When alpha-gallium sesquioxide in R-3c is calculated with r2SCAN meta-GGA, the calculated band gap is 3.55 eV. In experiments on Ga2O3 (R-3c), the band gap is 5.1 eV (α, corundum).

When Cs3K3CoF8 in C2/m is calculated with HSE06 hybrid DFT, the calculated band gap is 3.88 eV.

When Ag5Au4Ga in P-1 is calculated with r2SCAN meta-GGA, the calculated band gap is 0.00 eV.

We ran r2SCAN meta-GGA on Y2CSe in R3m and found that its calculated band gap is 0.65 eV.

When Cs2SiF6 in Fm-3m is calculated with r2SCAN meta-GGA, the calculated band gap is 8.09 eV.

When TaNO in C2/m (+2.4% biaxial strain in the (100) plane) is calculated with DFT (PBEsol), the calculated band gap is 1.92 eV. Experiment gives unstrained TaNO (C2/m) a band gap of 2.03 eV (powder, optical).

When C2H10GaN in C2/c is calculated with r2SCAN+rVV10, the calculated band gap is 5.60 eV.

We ran r2SCAN meta-GGA on CuSnAs2 in Pmn21 and found that its calculated band gap is 0.00 eV.

We ran HSE06 hybrid DFT on HfZrPt2AlBi in I-4 (+2% strain along [001], no Poisson relaxation) and found that its calculated band gap is 1.18 eV.

When DyNi2B2C in I4/mmm is calculated with r2SCAN meta-GGA (remark: 4f levels left out), the calculated band gap is 0.00 eV. In experiments on it, the band gap is 0 eV (a metal, no gap).

We ran r2SCAN meta-GGA on Ti8Ga2C3N3 in P-3m1 and found that its calculated band gap is 0.00 eV.

We ran N12 on C14H12N2S4 in P-1 and found that its calculated band gap is 0.79 eV.